Simulation summary

rev-vdW-DF2 gives L12 Mg3In [#221] a minimum optical phonon frequency ω_min at the Γ point (imaginary modes negative) of 123.1 1/cm. r²SCAN+rVV10 shifted to the HSE06 gap gives rhombohedral yttrium silver zirconium telluride Y3Ag3ZrTe8 [#166] a calculated absorption onset relative to the band gap of 0.39 eV, an E_onset (direct absorption, α = 10/μm) of 1.95 eV, a direct absorption coefficient at 589 nm of 25 per μm and an ideal solar cell efficiency for a 0.5 μm thick absorber with direct absorption only of 21.8 %. r²SCAN predicts that the (01-1) face of triclinic Ba3Sb2O6 [#2] (Ba-terminated, with O beneath, from the bulk band edges) has a VBM depth below vacuum of 3.6 eV. r²SCAN shifted to the HSE06 gap predicts that NaAgO [I4/mmm] has a calculated absorption onset relative to the band gap of 0.25 eV, an E_onset (direct absorption, α = 10/μm) of 3.97 eV, a direct absorption coefficient at 589 nm of 0.00 per μm and an ideal solar cell efficiency for a 0.5 μm thick absorber with direct absorption only of 7.9 %. r²SCAN+rVV10 gives rhombohedral Hf3SbS8 [#166] a ⟨q_Bader⟩(Hf) of 2.25 e, a ⟨q_Bader⟩(Sb) of 1.54 e and a ⟨q_Bader⟩(S) of -1.03 e. r²SCAN gives tetragonal cobalt nickel copper nitride Co2NiCuN [#123] a ħω_p (intraband, unscreened) of 3.18 eV, a smallest eigenvalue of the unscreened plasma frequency tensor of 3.00 eV, a lowest volume plasmon energy Ep of 12.27 eV, a plasmonic figure of merit −ε′/ε″ at 633 nm of 0.01, a solar-weighted absorptance of an optically thick sample of 49 % and a visible transmittance T_vis at a film thickness of 10 nm of 32 %. r²SCAN predicts that tetragonal HfNbRh6 intermetallic [#123] has a ħω_p (intraband, unscreened) of 5.60 eV, a smallest eigenvalue of the unscreened plasma frequency tensor of 5.16 eV, a lowest volume plasmon energy Ep of 10.09 eV, a solar-weighted absorptance of an optically thick sample of 37 %, a visible transmittance T_vis at a film thickness of 10 nm of 11 % and a width of the hyperbolic frequency range of 0.00 eV. r²SCAN+rVV10 gives trigonal Hf(SeO4)2 [#164] a calculated bandgap in the monolayer limit of 4.69 eV and a calculated single-layer band gap including spin-orbit interaction of 4.67 eV. r²SCAN gives tetragonal EuSb2O4I [#123] a formation enthalpy of -1.9 eV atom⁻¹. Experimentally, ZrSi2 (Cmcm) has a volume of 16.79 Å³/atom (diffraction). GGA-PBEsol gives orthorhombic ZrSi2 (zirconium disilicide) [#63] a mean atomic volume of 16 Å³/atom. PBE0 predicts that a Sn substitutional on Ga next to a Zn substitutional on Ga (Sn_Ga–Zn_Ga) in beta-gallium oxide [#12] has a (2+/+) defect level above the top of the valence band of 0.71 eV and a (+/0) defect level above the top of the valence band of 0.93 eV. r²SCAN+rVV10 and r²SCAN predicts that monoclinic ZnMoO4 (zinc molybdate) [#15] has a strongest infrared line wavenumber of 613 1/cm, a highest infrared intensity among the vibrational modes of 1833 km/mol, a total intensity of the IR-active modes of 5233 km/mol and a frequency of the highest polar LO mode of 940 1/cm.